## SbSCl [Pna2₁, orthorhombic]
r2SCAN+D4 results
calculated band gap: 1.9 eV

## Li₉Fe₅O₁₄ (lithium iron oxide) [P1̄, triclinic], double counting: following, kelvin: 600
PBEsol+DMFT at 600 K, paramagnetic results
DMFT band gap in the paramagnetic phase: 0.3 eV
largest long-lived local moment along one axis in paramagnetic DMFT: 4.5 Bohr magnetons
maximum DMFT instantaneous local moment √⟨m_z²⟩: 4.56 Bohr magnetons

## SrZnO2 [Cmcm]
r2SCAN with independent particles and HSE06's gap, where absorption reaches 1 per μm results
remark: by direct transitions alone, 1.13 eV above the indirect gap
photon energy at which the absorption coefficient reaches 1 μm⁻¹: 3.79 eV

## Nb2CS2 [R-3m], sheet, 3 layers
PBE+D3(BJ) results
cleavage energy Ecl: 0.6 J/m²

## Sr₂InReO₆ (strontium indium rhenium oxide) [P2₁/c, monoclinic]
DFT-HSE06 results
calculated band gap: 1.3 eV

## CdSbS2Br [C2/m]
r2SCAN+D4 results
net magnetic moment μ: 0.0 μB per atom

## As₃P [R3m, rhombohedral], wavelength: 633, thickness: 10
PBEsol, from the optical spectrum results
plasma frequency of the conduction electrons: 2.70 eV

## germanium containing 10^19.8 gallium atoms per cm³ and grown at 820 °C
HSE (25% exact exchange in Si, 33% in Ge) defect energies with mass action results
remark: an upper limit
log10 of the number of compensating elementary charges per cm³: 12

## YB₂C₂ [P4/mbm, tetragonal]
derived from the RPA on formation and cohesion (on PBEsol's orbitals) results
negative of the RPA specific enthalpy of formation: 1.959 kJ/g

## Au [Fm3̄m, cubic], at 2 GPa
SevenNet-l3i5 (machine-learned potential) results
average volume per atom: 18 A^3/atom
experiment: Au (Fm-3m) at ambient pressure: volume 16.96 Å³/atom (diffraction)

## Ru-Ir compound RuIr [P4/mmm, tetragonal]
DFT-r2SCAN results
remark: doubtful: it includes the strain energy of another functional's geometry
ΔEf: 0.0 eV per atom

## D022 NbAl₃ [I4/mmm, tetragonal], +2% uniaxial strain along [110]
PET-MAD-S 1.6 (machine-learned potential) results
lowest zone-center optical phonon frequency (negative if imaginary): 186.6 cm⁻¹

## Cd₃Zn₂S₃Te₂ [P1, triclinic]
HSEsol results
calculated band gap: 1.5 eV

## Sc₃NiSi₃ (scandium nickel silicide) [Imm2, orthorhombic]
DFT-PBE results
volumetric mass density: 3.78 g/cm3
cohesive energy: 5.15 eV per atom
Fermi-level density of states: 0.78 per eV per atom

## LaGaSb₂ (lanthanum gallium antimonide) [C222₁, orthorhombic]
PBEsol with the coupling to phonons results
electronic specific heat coefficient γ: 3.78 mJ/(mol K²)

## Ag2PtCl6 [P-31m]
r2SCAN+D4 results
volumetric mass density: 5.24 g/cm3
decomposition energy ΔEd (compound minus competing phases): 29 meV per atom

## Cd₂FeO₄ (cadmium iron oxide) [C2/c, monoclinic]
r2SCAN+U results
calculated band gap: 0.5 eV

## wurtzite AlN [P6₃mc, hexagonal], +1% biaxial strain in the (0001) plane
DFT-r2SCAN results
hole effective mass mh* harmonically averaged over directions: 0.677 mₑ
E_strain: 2.967 meV per atom
average in-plane normal stress (+ tensile, − compressive): 4.745 GPa

## Zr-Mo-Bi compound Zr₃Mo₃Bi₂ [R32, rhombohedral]
DFT (LDA) results
density of states within about 0.2 eV of the Fermi energy: 0.645 states/eV per atom

## W₂Ge₃ (tungsten germanide) [I4/mmm, tetragonal]
DFT-PBEsol results
lowest zone-center optical phonon frequency (negative if imaginary): 90.49 cm⁻¹

## zabuyelite (Li2CO3) [C2/c]
DD-r2SCANH results
calculated band gap: 10.3 eV
experiment: optical gap 7.5 eV (roughly, between 7.1 and 7.6 eV by the onset's assumed shape, at 295 K, by reflection electron energy loss spectroscopy)

## TiCd [P4/nmm]
DFT-PBEsol results
remark: without LO-TO splitting
top zone-centre optical mode: 276 cm⁻¹

## CaMg₂S₃O₁₂ [P6₃/m, hexagonal]
DFT-r2SCAN results
remark: doubtful
hole effective mass mh* harmonically averaged over directions: 4.663 mₑ

## Mg3Zn5O8 [P3m1], +2% biaxial strain in the (11-20) plane
MACE-MPA-0+D3(BJ) (machine-learned potential) results
E_strain: 5.487 meV per atom
average in-plane normal stress (+ tensile, − compressive): 3.707 GPa

## HfTiO4 [I41/amd], on the lattice of HfSiO4
DFT-PBEsol results
⟨dNN⟩: 1.785 Å
average distance from the Ti site to its 4 nearest neighbors: 1.738 Å

## K₂UZrO₆ (potassium uranium zirconium oxide) [Fm3̄m, cubic]
DFT-PBEsol results
average volume per atom: 15 A^3/atom

## Pb₂GeS₄ [C2/c, monoclinic]
r2SCAN+rVV10 results
maximum eigenvalue of the hole effective-mass tensor: 15.91 mₑ
energy separation to the next band at the valence band maximum: 0.34 eV
minimum energy separation to the next conduction band for states near the CBM: 0.41 eV
minimum energy spacing between the highest and second-highest valence bands near the band edge: 0.05 eV
mean in-plane effective mass of holes mh*: 0.24 mₑ

## ZrFe2P2 [Pnma], no spin
DFT-r2SCAN results
bulk elastic modulus: 222 GPa

## Sb₂Te₃ [R3̄m, rhombohedral], two-dimensional structure, 1 layer
DFT (LDA) results
cleavage energy Ecl: 0.3 J/m²

## ThSiTe [Cmmm]
r2SCAN+rVV10 results
average volume per atom: 30 A^3/atom

## HfZrSnSe₆ (hafnium zirconium tin selenide) [P312, trigonal], two-dimensional structure, 1 layer
PET-OMat-S+D3(BJ) (machine-learned potential) results
cleavage energy Ecl: 0.4 J/m²

## ZnCl₂ (zinc chloride) [R3̄m, rhombohedral]
r2SCAN+rVV10 results
calculated minimum direct band gap: 5.01 eV